Calculated properties

1. CaRhAs (I4/mmm): DFT-r2SCAN interband ε2 (0.5 eV) 14, interband ε2 (0.75 eV) 16, interband ε2 (1 eV) 23, interband ε2 (1.25 eV) 17, interband ε2 (1.5 eV) 17, interband ε2 (2 eV) 11
2. tetragonal Cs$_{2}$SeI$_{2}$Br$_{4}$ (No. 139): DFT-HSE06 calculated band gap 0.95 eV
3. rhombohedral Rh$_{4}$Zn$_{3}$Ge (No. 166): DFT-r2SCAN nearest neighbours (Rh–Ge) 2.50 Å, nearest neighbours (Rh–Zn) 2.54 Å
4. MgCd2ZnO4 (Imma), N on O's site, site 8i at 0.23 0.25 0.49, in the growth that favours it most: r²SCAN with HSE06 band edges formation energy with Fermi level at valence band top (charge -1) 4.63 eV
5. rhombohedral CdFeC$_{2}$O$_{6}$ (No. 148), substitutional boron impurity at the carbon site, 1/8 substitution: PBEsol+SOC net spin moment of the cell 16.99 μB, largest spin moment on one atom 3.721 μB, largest orbital moment on one atom, in size 0.206 μB
6. orthorhombic GdScO$_{3}$: DFT-r2SCAN mean electron mass 5.40 m_e
7. amorphous La0.7Ga0.3O1.5 on GaAs: DFT-r2SCAN (remark: a learned potential made the glass; this method failed its lab check) insulator density 5.766 g/cm³, insulator's optical permittivity 3.942
8. rhombohedral Ca$_{3}$YRhO$_{6}$ (No. 167): DFT-r2SCAN mean Bader charge (Ca) 1.58 e, mean Bader charge (Y) 2.08 e, mean Bader charge (Rh) 1.18 e, mean Bader charge (O) -1.34 e
9. tetragonal MgSnMoO$_{6}$ (No. 102): DFT-r2SCAN mean electron mass 1.00 m_e
10. amorphous Al3O3N, Cl on N's site, mean over sites, Fermi level at the valence band's top, against Cl2 molecules and N2 molecules: DFT-r2SCAN (remark: the same calculation in HSE06 failed its lab check in oxides; a learned potential made the glass) formation energy (charge +2) -2.17 eV, formation energy (charge +1) 0.69 eV, formation energy (charge 0) 3.32 eV
11. monoclinic CsKCoBr$_{4}$ (No. 11): r²SCAN+U+rVV10 nearest neighbours (Co–Br) 2.39 Å, nearest neighbours (K–Br) 3.27 Å, nearest neighbours (Cs–Br) 3.53 Å
12. cubic MgFeIr$_{2}$ (No. 225): DFT-r2SCAN volume 13.9 Å³/atom
13. tetragonal LaVO$_{4}$ (No. 88): r²SCAN+rVV10 volume 13.3 Å³/atom; vs measured: LaVO4 (P21/c): volume 13.90 Å³/atom (293 K, diffraction)
14. potassium hydride (100) contacted by Ni$_{3}$Sn$_{4}$(001): r²SCAN+rVV10 with HSE06 band edges (remark: this method failed a lab check: a barrier's change between two metals on one substrate) electron barrier 1.84 eV, hole barrier 2.67 eV
15. Hg3GeS2Se2 (Cmmm): PET-OMat-S (machine-learned potential) energy of formation -0.05 eV/atom
16. orthorhombic Pt$_{3}$Ge$_{2}$ (No. 63): DFT-r2SCAN mean Bader charge (Pt) -0.47 e, mean Bader charge (Ge) 0.71 e
17. LiMn3CrO8 (R3m): r²SCAN+U shifted to the HSE06 gap refractive index at 589 nm (across c) 2.52, refractive index at 589 nm (along c) 2.48
18. monoclinic La$_{2}$W$_{3}$O$_{12}$ (No. 15), substitutional chromium impurity at the tungsten site (4-fold site), 1/6 substitution: DFT-r2SCAN substitution energy 2.05 eV
19. rhombohedral NaErS$_{2}$ (No. 166), substitutional magnesium impurity at the erbium site, at the chemical potential limit most favorable to the defect: r²SCAN with HSE06 band edges formation energy with Fermi level in mid gap -0.13 eV
20. amorphous zirconia with a Zr$_{3}$Mn metal gate: DFT-r2SCAN (remark: a learned potential made the glass; this method failed a lab check: effective work function on HfO₂) effective work function 3.678 eV
21. orthorhombic Y$_{3}$Fe$_{2}$Ge$_{7}$ (No. 65): r²SCAN, harmonic lowest optical phonon at Γ (negative if imaginary) by r2SCAN 47 cm⁻¹, highest phonon at Γ without the LO shift by r2SCAN 323 cm⁻¹, lowest phonon among the waves that double the cell (negative if imaginary) by r2SCAN -54 cm⁻¹, most imaginary phonon (negative, or 0 if there is none) by r2SCAN -54 cm⁻¹, top of the phonon spectrum by r2SCAN 326 cm⁻¹
22. tetragonal Pt$_{5}$Pd$_{3}$ (No. 123), neutral vacancy on the platinum sublattice (site 2 of 3), in the platinum-rich limit, using a cell of 32 atoms: SG4 (remark: doubtful: it includes the strain energy of another functional's geometry) defect formation energy 1.35 eV
23. monoclinic HgWO$_{4}$ (No. 15), neutral vacancy on the mercury sublattice, at the Hg-rich extreme: DFT-r2SCAN defect formation energy 4.15 eV
24. cubic lanthanum aluminate (110) on a lanthanum fluoride selenide (10-10) substrate: r²SCAN+rVV10 work of separation 1.05 J/m², shortest distance across 1.84 Å, interface dipole 0.13 eV